{"formula": "K3FeO4 (potassium ferrate(V))", "sg": "Pnma, orthorhombic", "xc": "r²SCAN+U", "volume [Å³ per atom]": 17.3, "experiment": "volume 17.15 Å³/atom (diffraction)"}
{"formula": "Na5CuO2Te", "sg": "P4/mmm", "xc": "r2SCAN", "volume [Å³ per atom]": 20.4}
{"formula": "HfPtSi", "sg": "F-43m", "xc": "PET-OMAD-S (machine-learned potential)", "volume [Å³ per atom]": 18.4, "experiment": "HfPtSi (Pnma): volume 15.91 Å³/atom (diffraction)"}
{"formula": "BN", "sg": "F-43m", "case": "+1.5% biaxial strain in the (001) plane", "xc": "PBEsol", "volume [Å³ per atom]": 6.0, "experiment": "unstrained BN (F-43m): volume 5.91 Å³/atom (diffraction)"}
{"formula": "Cs2MnSe2", "sg": "Ibam, orthorhombic", "xc": "r2SCAN", "volume [Å³ per atom]": 36.8, "experiment": "volume 36.33 Å³/atom (diffraction)"}
{"formula": "alpha-LiH2N", "xc": "PBEsol", "volume [Å³ per atom]": 7.7, "experiment": "volume 8.13 Å³/atom (diffraction)"}
{"formula": "InAlP2", "sg": "P-4m2, tetragonal", "case": "(100) in-plane biaxial strain of +1.6%", "xc": "GFN1-xTB (tight binding)", "volume [Å³ per atom]": 24.2}
{"formula": "Ca2Rh2CuSi3", "sg": "Amm2", "xc": "r2SCAN", "volume [Å³ per atom]": 17.6}
{"formula": "α-PbO2-type GeO2", "sg": "Pbcn", "xc": "WC", "volume [Å³ per atom]": 9.5, "experiment": "GeO2 (P42/mnm): volume 9.26 Å³/atom (diffraction)"}
{"formula": "TiMo2B6", "sg": "R-3m", "xc": "r2SCAN", "volume [Å³ per atom]": 8.7}
{"formula": "VSbO4 (vanadium antimonate)", "sg": "Pmn21, orthorhombic", "xc": "PBEsol", "volume [Å³ per atom]": 16.8}
{"formula": "scheelite-type potassium tetraoxorhenate(VII)", "xc": "r²SCAN+rVV10", "volume [Å³ per atom]": 16.3, "experiment": "volume 16.92 Å³/atom (diffraction)"}
{"formula": "CdF2", "sg": "P42/mnm", "xc": "PBE", "volume [Å³ per atom]": 15.9, "experiment": "CdF2 (Fm-3m): volume 13.03 Å³/atom (diffraction)"}
{"formula": "CaMgTi2O6", "sg": "P42/nmc, tetragonal", "xc": "r2SCAN", "volume [Å³ per atom]": 10.5}
{"formula": "rock-salt SrO", "sg": "Fm-3m", "case": "at 3 GPa", "xc": "PBEsol", "volume [Å³ per atom]": 16.4, "experiment": "SrO (Fm-3m) at ambient pressure: volume 17.01 Å³/atom (diffraction)"}
{"formula": "Rb2O6IBr", "sg": "R3m, rhombohedral", "xc": "PBEsol", "volume [Å³ per atom]": 17.9}
{"formula": "α-quartz-type beryllium difluoride", "xc": "r2SCAN", "volume [Å³ per atom]": 10.8, "experiment": "volume 11.21 Å³/atom (100 K, diffraction)"}
{"formula": "BaLaS2Cl", "sg": "Pnma, orthorhombic", "xc": "r²SCAN+rVV10", "volume [Å³ per atom]": 27.7}
{"formula": "theta-aluminum(III) oxide", "sg": "C2/m, monoclinic", "xc": "HSE06", "volume [Å³ per atom]": 9.3, "experiment": "volume 9.37 Å³/atom (diffraction)"}
{"formula": "wurtzite aluminium arsenide", "xc": "PET-OMAD-S (machine-learned potential)", "volume [Å³ per atom]": 22.9, "experiment": "AlAs (F-43m): volume 22.67 Å³/atom (diffraction)"}
{"formula": "rocksalt barium monoselenide", "case": "pressure: 8 GPa", "xc": "PBEsol", "volume [Å³ per atom]": 30.6, "experiment": "BaSe (Fm-3m) at ambient pressure: volume 35.94 Å³/atom (diffraction)"}
{"formula": "LiBeSb", "sg": "F-43m, cubic", "xc": "r2SCAN", "volume [Å³ per atom]": 17.0, "experiment": "LiBeSb (P63mc): volume 16.78 Å³/atom (diffraction)"}
{"formula": "AlB2-type hafnium diboride", "xc": "LDA", "volume [Å³ per atom]": 9.5, "experiment": "volume 9.90 Å³/atom (diffraction)"}
{"formula": "hexagonal diamond elemental silicon", "case": "uniaxially strained by +2.4% along [11-20]", "xc": "rSCAN", "volume [Å³ per atom]": 20.4, "experiment": "unstrained Si (Fd-3m): volume 20.02 Å³/atom (diffraction)"}
{"formula": "B2 ScAg", "xc": "r2SCAN", "volume [Å³ per atom]": 19.9, "experiment": "volume 19.86 Å³/atom (diffraction)"}
{"formula": "TiS2 (titanium disulphide)", "sg": "P63/mmc, hexagonal", "case": "uniaxially strained by -1% along [0001]", "xc": "GFN1-xTB (tight binding)", "remark": "doubtful: it relaxed to a cell whose proportions differ from the given one's by over 8%", "volume [Å³ per atom]": 16.9, "experiment": "unstrained TiS2 (C2/m): volume 39.12 Å³/atom (diffraction)"}
{"formula": "LaGdF6", "sg": "P-6m2", "xc": "r2SCAN", "volume [Å³ per atom]": 12.9}
{"formula": "As3P", "sg": "R3m, rhombohedral", "xc": "r2SCAN", "volume [Å³ per atom]": 22.9}
{"formula": "ZrNCl", "sg": "P4/nmm", "xc": "r²SCAN+rVV10", "volume [Å³ per atom]": 16.8, "experiment": "ZrNCl (R-3m): volume 17.29 Å³/atom (diffraction)"}
{"formula": "Ba2Rh2N3F3", "sg": "Fmm2", "xc": "PBE", "volume [Å³ per atom]": 19.1}
{"formula": "Ti2TaWN2", "sg": "P4mm, tetragonal", "xc": "r²SCAN+SOC", "volume [Å³ per atom]": 12.3}
{"formula": "Cs2HgO2", "sg": "I4/mmm, tetragonal", "xc": "r2SCAN", "volume [Å³ per atom]": 28.4, "experiment": "volume 27.46 Å³/atom (diffraction)"}